compound	space group	system	theory	direction-averaged CLTE at room temperature [10⁻⁶/K]	average Grüneisen parameter at room temperature	heat capacity Cp at room temperature [J/(mol K)]	third-law entropy at 298.15 K [J/(mol K)]	expt.
Nb	Im-3m	-	DFT-PBEsol	7.405	1.711	25.09	35.54	linear thermal expansion coefficient 7.1 10⁻⁶/K (bcc, 291 to 373 K), Grüneisen parameter 1.58, heat capacity 25.3 J/(mol K) (bcc, 298 K), standard entropy 36.27 J/(mol K) (298 K)
LiF	-	under 10 GPa pressure	DFT-PBEsol	18.08	1.447	38.26	28.58	LiF (Fm-3m) at ambient pressure: Grüneisen parameter 1.63 (298 K), standard entropy 35.66 J/(mol K) (single crystal, 298.15 K, low-temperature calorimetry); LiF (rock-salt, Fm-3m) at ambient pressure: heat capacity 41.9 J/(mol K) (298 K); LiF (rocksalt, Fm-3m) at ambient pressure: linear thermal expansion coefficient 33.9 10⁻⁶/K (293 K)
cubic Au4Al3Ga5	P-43m	-	PET-OMAD-S (machine-learned potential)	12.99	1.663	290.4	453.5	-
cubic Li	Fm-3m	-	DFT-PBEsol	37.40	0.829	23.49	26.23	Li (Im-3m): linear thermal expansion coefficient 46.37 10⁻⁶/K (298 K), Grüneisen parameter 0.81, heat capacity 24.7 J/(mol K), standard entropy 29.12 J/(mol K) (298.15 K)